Computed values

1. Ti5In in Cmmm: r2SCAN meta-GGA energy above hull 5 meV/atom, states at Fermi level 0.78 per eV per atom, unenhanced Sommerfeld coefficient 11.10 mJ/(mol K²), density 5.44 g/cm³
2. AuRuP in F-43m, no. 216: PBEsol+DMFT electronic heat capacity coefficient γ 4.137 mJ/(mol K²)
3. Pt2Ti2Mg in P4/mbm, no. 127: r2SCAN meta-GGA energy above hull 42 meV/atom, cohesive energy 5.32 eV/atom, states at Fermi level 0.46 per eV per atom, unenhanced Sommerfeld coefficient 5.40 mJ/(mol K²), density 10.05 g/cm³, formation energy with spin-orbit coupling -0.829 eV/atom
4. AlCo8Nb3 in R3m, no. 160: r2SCAN meta-GGA energy above hull 83 meV/atom, cohesive energy 5.17 eV/atom, states at Fermi level 1.00 per eV per atom, unenhanced Sommerfeld coefficient 28.2 mJ/(mol K²), density 8.43 g/cm³
5. MoWCd2N4 in P-6m2, no. 187: PBEsol+DMFT electronic heat capacity coefficient γ 1.632 mJ/(mol K²)
6. Bi2SrBa2 in Cmc21, no. 36: r2SCAN+rVV10 isochoric heat capacity (50 K) 86.0 J/(mol K), isochoric heat capacity (100 K) 112.0 J/(mol K), isochoric heat capacity (200 K) 121.5 J/(mol K), isochoric heat capacity (298 K) 123.0 J/(mol K), isochoric heat capacity (600 K) 124.5 J/(mol K), isochoric heat capacity (1000 K) 124.5 J/(mol K)
7. AgZn with 5/10 of the Zn sublattice occupied by In: r2SCAN meta-GGA (remark: it fails the test of stability) volume change on forming from the elements -3.74 %, heat of formation -0.0107 eV/atom, energy above competing phases 0.034 eV/atom
8. Mn4TiSc in F-43m, no. 216: PBEsol+DMFT electronic heat capacity coefficient γ 40.122 mJ/(mol K²)
9. Y4PBr6 in Pbam, no. 55: r2SCAN+rVV10 energy above hull 2 meV/atom, cohesive energy 4.69 eV/atom, states at Fermi level 0.18 per eV per atom, unenhanced Sommerfeld coefficient 4.5 mJ/(mol K²), density 4.07 g/cm³
10. Hf2Pd3Ag in P4mm: r2SCAN meta-GGA energy above hull 0.0 meV/atom, cohesive energy 5.32 eV/atom, states at Fermi level 0.31 per eV per atom, unenhanced Sommerfeld coefficient 4.32 mJ/(mol K²), density 12.62 g/cm³, formation energy with spin-orbit coupling -0.672 eV/atom
11. YAlO3 in Pnma: a learned potential, quasi-harmonic to first order, at constant pressure, on a structure that the potential relaxed and DFT didn't heat capacity at constant pressure at 300 K by a learned potential 90.5 J/(mol K); vs measured: heat capacity 91.3 J/(mol K) (298 K, quoted from Aggarwal et al.)
12. SrGa2O4 in P21/c: r2SCAN meta-GGA isochoric heat capacity (50 K) 28.0 J/(mol K), isochoric heat capacity (100 K) 64.4 J/(mol K), isochoric heat capacity (200 K) 109.2 J/(mol K), isochoric heat capacity (298 K) 134.4 J/(mol K), isochoric heat capacity (600 K) 161.7 J/(mol K), isochoric heat capacity (1000 K) 169.4 J/(mol K)
13. La3PdPt2In3 in P-62m: r2SCAN meta-GGA energy above hull 0.0 meV/atom, cohesive energy 4.88 eV/atom, states at Fermi level 0.82 per eV per atom, unenhanced Sommerfeld coefficient 17.46 mJ/(mol K²), density 9.65 g/cm³, formation energy with spin-orbit coupling -1.036 eV/atom
14. ZnCoTaSc in P4mm, no. 99: PBEsol+DMFT electronic heat capacity coefficient γ 8.828 mJ/(mol K²)
15. NiBa2O3F in P4/nmm, no. 129: PBEsol+DMFT electronic heat capacity coefficient γ 31.339 mJ/(mol K²)
16. Pt3Ni3Fe2 in Pmmm, no. 47: r2SCAN meta-GGA energy above hull 8 meV/atom, cohesive energy 5.31 eV/atom, states at Fermi level 0.56 per eV per atom, unenhanced Sommerfeld coefficient 10.48 mJ/(mol K²), density 14.04 g/cm³, formation energy with spin-orbit coupling -0.257 eV/atom
17. Ag4Ge2Te5 in R-3m, no. 166: r2SCAN+rVV10 energy above hull 89 meV/atom, cohesive energy 3.01 eV/atom, states at Fermi level 0.43 per eV per atom, unenhanced Sommerfeld coefficient 11.2 mJ/(mol K²), density 6.80 g/cm³, formation energy with spin-orbit coupling 0.022 eV/atom
18. non-crystalline 56.7HfO2·40.2BaO·3.1La2O3: r2SCAN+rVV10 (remark: a learned potential made the glass) vibrational entropy at 300 K 3.03 k_B per atom, zero-point energy 56.6 meV/atom
19. AlInCu2O4 in C2/m, no. 12: PET-OMAD-S (machine-learned potential) lowest optical phonon at the zone centre (negative if imaginary) 96.96 cm⁻¹, mean linear thermal expansion coefficient at 300 K 6.136 10⁻⁶/K, mean Grüneisen parameter at 300 K 0.977, heat capacity at constant pressure at 300 K 154.80 J/(mol K), entropy at 298.15 K 168.80 J/(mol K)
20. NbWVS6 in Cm, no. 8: PBEsol+DMFT electronic heat capacity coefficient γ 10.485 mJ/(mol K²)
21. rhombohedral Bi2Se3: r2SCAN+rVV10 density at 300 K 7.38 g/cm³, static bulk modulus 31 GPa, bulk modulus at 0 K 30 GPa, bulk modulus at 300 K 26 GPa, heat capacity at constant pressure at 300 K 123.5 J/(mol K), specific heat at 300 K 0.188 J/(g K); vs measured: density 7.27 g/cm³ (solid at its melting point), bulk modulus 53 GPa (rhombohedral tetradymite, 300 K, high-pressure powder XRD), heat capacity 124.3 J/(mol K) (298 K)
22. Ga4BaC5 in P21/m, no. 11: PET-MAD, harmonic, on a structure that the potential relaxed and DFT didn't ratio of the lowest phonon gap's upper edge to its lower (1 if there is no gap) by a learned potential 1, zero-point energy by a learned potential 93.7 meV per atom, vibrational entropy at 298 K by a learned potential 241 J/(mol K)
23. Ni4V3Si4 in Immm, no. 71: r2SCAN meta-GGA energy above hull 54 meV/atom, cohesive energy 5.20 eV/atom, states at Fermi level 0.38 per eV per atom, unenhanced Sommerfeld coefficient 9.9 mJ/(mol K²), density 6.08 g/cm³
24. Ca2Pd4GaAl3 in P-4m2: r2SCAN meta-GGA energy above hull 50 meV/atom, cohesive energy 4.21 eV/atom, states at Fermi level 0.43 per eV per atom, unenhanced Sommerfeld coefficient 10.2 mJ/(mol K²), density 5.77 g/cm³